DFT results

DFT-r2SCAN run on Ra2NiCoS4 [P4mm] finished: calculated Eg^SOC = 0.00 eV
DFT-r2SCAN run on In₂Pd₈Sb [C2/m] finished: number of electrons in occupied 4d states per Pd atom = 9.4, occupied Pd 4d band centre relative to EF = -2.78 eV, number of electrons in occupied 5s states per In atom = 1.1, occupied In 5s band centre relative to EF = -6.40 eV, number of electrons in occupied 5p states per In atom = 2.0, occupied In 5p band centre relative to EF = -3.66 eV
BEEF-vdW run on CuLa₃ [Imm2] (remark: doubtful: it includes the strain energy of another functional's geometry) finished: energy per atom referenced to the Cmcm structure = 48.35 meV per atom
DFT-r2SCAN run on InCdY [P6₃mc] finished: resistivity–mean free path product along the worst axis = 116 ×10⁻¹⁶ Ω m²
DFT-r2SCAN run on antiperovskite ZnCo₃N finished: Co–N nearest-neighbor distance = 1.86 Å, Co–Zn nearest-neighbor distance = 2.63 Å
r2SCAN+rVV10 run on film of I4₁md NbP(101) on Fd3̄m ZnAl₂O₄(110) (remark: this method failed a lab check: work of separation) finished: W_sep = 1.81 J/m^2
DFT-r2SCAN run on ErSeO₃Cl [Pnma], T/K = 300 finished: v_median of heat carriers along the axis of smallest κ = 1.5 km s⁻¹, median τ of heat-carrying phonons along the direction of lowest κ = 9.9 ps
r2SCAN+U run on orthorhombic FeRbO₂ finished: cell volume per atom = 17 A^3/atom [expt.: volume = 16.86 Å³/atom (298 K, diffraction)]
r2SCAN+DMFT at 600 K with a fixed double counting run on MnTiSi₂ [Pbam], double counting: fixed, bands: r2scan, kelvin: 600 finished: spectral weight on magnetic ions normalised to the total at the poorer edge of the DMFT energy gap, assigned 0 if there is no gap or a broad band sets it = 0.00 %
r2SCAN+rVV10 run on MgGeF₄ [C2] finished: phonon free energy Fph(50 K) = 52 meV per atom, phonon free energy Fph(100 K) = 49 meV per atom, phonon free energy Fph(200 K) = 36 meV per atom, phonon free energy Fph(298 K) = 14 meV per atom, phonon free energy Fph(600 K) = -91 meV per atom, phonon free energy Fph(1000 K) = -287 meV per atom
DFT-r2SCAN run on MgScY₂C [P4/mmm] finished: G = 51.0 GPa, elastic modulus = 124 GPa, Poisson's ratio = 0.22, mass density = 3.73 g/cc, B = 74.0 GPa, universal anisotropy factor AU = 0.06
DFT-r2SCAN run on MoW₂B [Cmcm] finished: bare plasma frequency ωpl = 4.35 eV, Fermi velocity vF (rms) = 4.43 ×10⁵ m/s, ρ0λ product = 12.2 ×10⁻¹⁶ Ω m², minimum plasma frequency = 3.95 eV, plasma frequency along the direction where it is highest = 5.05 eV, resistivity–mean free path product along the best axis = 9.22 ×10⁻¹⁶ Ω m²
r2SCAN with spin–orbit coupling run on Mg₅SrSb₄ [P3̄m1], holes (remark: The undoped crystal's own electrons and holes change the coefficient by 10 μV/K or more up to 10¹⁸ per cm³ at 600 K and up to 10¹⁹ at 900 K, and the second set's often at heavier doping and lower temperature too. Those values hang on the gap, and on giving electrons and holes the same relaxation time. r2SCAN usually makes a gap too narrow. HSE06 gives these bands a gap of 0.71 eV) finished: peak relaxation-time-normalized power factor at 300 K = 2.9 ×10¹⁰ W/(m K² s)
DFT-HSE06 run on 4H-SiC [P6₃mc], P-on-C substitution neighboring the F interstitial (P_C–Fᵢ) (remark: shallow levels aren't counted) finished: lowest stable charge state q_min = 0 e
r2SCAN+rVV10 run on V₂IrS₆ [P1̄] finished: convex hull distance ΔE_hull = 61 meV per atom, atomisation energy per atom = 4.82 eV/atom, mass density = 4.89 g/cc, formation energy with SOC = -0.831 eV/atom
r2SCAN with spin–orbit coupling run on WRh₂O₆ [P4₂/mnm] (remark: The undoped crystal's own electrons and holes change the coefficient by 10 μV/K or more up to 10²⁰ per cm³ at 300 K, up to 10²¹ at 600 K and up to 10²¹ at 900 K, and the second set's often at heavier doping and lower temperature too. Those values, of which some even have their sign reversed, hang on the gap, and on giving electrons and holes the same relaxation time. r2SCAN usually makes a gap too narrow. HSE06 gives these bands a gap of 1.21 eV) finished: Sa (undoped, 300 K) = -54 uV/K, Sa (undoped, 600 K) = -61 uV/K, Sa (undoped, 900 K) = -100 uV/K, c-axis Seebeck coefficient αc (undoped, T = 300 K) = 36 uV/K, c-axis Seebeck coefficient αc (undoped, T = 900 K) = -6 uV/K